wurtzite CdS, (10-10) face, t_film = 7.3 Å; HSE06@PBE; surface electron affinity 4.15 eV [lab value: CdS (P63mc): surface electron affinity 4.8 eV (single crystal, photoemission)]